| compound | space group | case | theory | remark | result | experiment |
|---|---|---|---|---|---|---|
| ZnIn2S4 | P2/m | - | DFT-HSE06 | - | computed E$_{g}$ (direct) 2.57 eV; computed band gap including spin-orbit coupling 2.57 eV | ZnIn2S4 (hexagonal, P63mc): band gap = 2.5 eV (powder, 300 K, UV-Vis diffuse reflectance); ZnIn2S4 (phase not stated): band gap = 2.2 eV |
| MgCd$_{2}$S$_{3}$ | #36 | - | DFT-HSE06 | - | computed E$_{g}$ (direct) 2.99 eV; computed band gap including spin-orbit coupling 2.96 eV | - |
| SiSeS | #46 | - | DFT-HSE06 | - | computed E$_{g}$ (direct) 3.37 eV; computed band gap including spin-orbit coupling 3.20 eV | - |
| Ag$_{2}$Ga$_{2}$SeS$_{3}$ | #5 | - | DFT-HSE06 | - | computed E$_{g}$ (direct) 2.01 eV; mass per unit volume 4.88 g/cc; energy relative to competing phases 4 meV per atom | - |
| Sr$_{2}$CuAuSb$_{2}$ | #187 | - | DFT-HSE06 | - | computed E$_{g}$ (direct) 0.20 eV; computed band gap including spin-orbit coupling 0.00 eV | - |
| FeSeS | P213 | - | DFT-r2SCAN | - | computed E$_{g}$ (direct) 0.73 eV | - |
| LaCu$_{3}$Cr$_{4}$O$_{12}$ | #204 | - | DFT-HSE06 | - | computed E$_{g}$ (direct) 1.80 eV | - |
| Bi4SeS5 | P21/m | - | DFT-HSE06 | - | computed E$_{g}$ (direct) 1.90 eV; computed band gap including spin-orbit coupling 1.33 eV | - |
| LiAg$_{3}$Np$_{2}$S$_{6}$ | #12 | - | DFT-HSE06 | - | computed E$_{g}$ (direct) 1.57 eV | - |
| CdSeS | #198 | - | DFT-HSE06 | - | computed E$_{g}$ (direct) 2.06 eV | - |
| Sc$_{4}$Ti$_{3}$O$_{12}$ | #2 | - | DFT-r2SCAN | - | computed E$_{g}$ (direct) 3.28 eV | - |
| ZnGaON | #26 | - | DFT-HSE06 | - | computed E$_{g}$ (direct) 1.82 eV; computed band gap including spin-orbit coupling 1.79 eV | - |
| NiPd2F6 | P21/c | - | r2SCAN+U | - | computed E$_{g}$ (direct) 1.71 eV | - |
| AgF | #193 | - | DFT-HSE06 | - | computed E$_{g}$ (direct) 2.07 eV; computed band gap including spin-orbit coupling 1.64 eV | AgF (Fm-3m): smallest direct gap = 4.63 eV (single crystal, direct transition at zone centre), band gap = 2.8 eV |
| Tl$_{2}$SnTe$_{5}$ | #140 | - | DFT-HSE06 | - | computed E$_{g}$ (direct) 0.31 eV; computed band gap including spin-orbit coupling 0.20 eV; computed minimum direct band gap with spin-orbit coupling 0.23 eV | Tl2SnTe5 (phase not stated): band gap = 0.25 eV (Seebeck curve shape) |
| RbGaAs$_{2}$O$_{7}$ | #2 | - | DFT-r2SCAN | - | computed E$_{g}$ (direct) 3.84 eV | - |
| RbKHfO3 | C2/c | - | DFT-HSE06 | - | computed E$_{g}$ (direct) 4.87 eV; computed band gap including spin-orbit coupling 4.85 eV; computed minimum direct band gap with spin-orbit coupling 4.85 eV | - |
| CuSbOS | #57 | - | DFT-HSE06 | - | computed E$_{g}$ (direct) 1.57 eV; computed band gap including spin-orbit coupling 1.53 eV; computed minimum direct band gap with spin-orbit coupling 1.55 eV | - |
| Rb$_{2}$Si$_{2}$O$_{5}$ | #14 | - | DFT-HSE06 | - | computed E$_{g}$ (direct) 5.98 eV; computed band gap including spin-orbit coupling 5.98 eV | - |
| VO(SO$_{4}$)·6H$_{2}$O | #2 | - | DFT-HSE06 | - | computed E$_{g}$ (direct) 4.49 eV | - |
| GaAl$_{2}$As$_{3}$ | #9 | - | DFT-HSE06 | - | computed E$_{g}$ (direct) 2.32 eV; computed band gap including spin-orbit coupling 1.98 eV; mass per unit volume 4.20 g/cc; energy relative to competing phases 3 meV per atom | - |
| BaNpO$_{4}$(OH)·H$_{2}$O | #2 | - | DFT-HSE06 | - | computed E$_{g}$ (direct) 3.58 eV; computed band gap including spin-orbit coupling 3.17 eV; computed minimum direct band gap with spin-orbit coupling 3.17 eV | - |
| C22H14N8O14 | P-1 | - | r2SCAN+rVV10 | - | computed E$_{g}$ (direct) 2.18 eV | - |
| Br2 Cl4 Rb2 U1 | C2/m, No. 12 | - | DFT-HSE06 | - | computed E$_{g}$ (direct) 3.24 eV | - |
| Sr3Ge2O7 | I4/mmm | - | DFT-HSE06 | - | computed E$_{g}$ (direct) 3.94 eV; computed band gap including spin-orbit coupling 3.38 eV | - |
| rock-salt HoN | - | structure from r2SCAN relaxation | mBJ | 4f levels left out | computed E$_{g}$ (direct) 1.66 eV | HoN (Fm-3m): smallest direct gap = 1.48 eV (film, optical spectroscopy) |
| Rb$_{2}$SiAs$_{2}$ | #72 | - | DFT-HSE06 | - | computed E$_{g}$ (direct) 2.18 eV | - |
| Ti$_{3}$V$_{5}$O$_{16}$ | #8 | - | r2SCAN+U | - | computed E$_{g}$ (direct) 0.72 eV | - |
| phosgenite (Pb$_{2}$(CO$_{3}$)Cl$_{2}$) | - | - | DFT-HSE06 | - | computed E$_{g}$ (direct) 4.33 eV; computed band gap including spin-orbit coupling 3.82 eV; computed minimum direct band gap with spin-orbit coupling 3.83 eV | - |
| Rb2Hf3O6(O2) | P21/m | - | DFT-HSE06 | - | computed E$_{g}$ (direct) 4.85 eV; mass per unit volume 6.83 g/cc | - |
| CaMn(SeO$_{4}$)$_{2}$ | #148 | - | r2SCAN+U | - | computed E$_{g}$ (direct) 3.02 eV | - |
| Rb$_{3}$Y$_{3}$PuO$_{8}$ | #166 | - | DFT-HSE06 | - | computed E$_{g}$ (direct) 3.53 eV | - |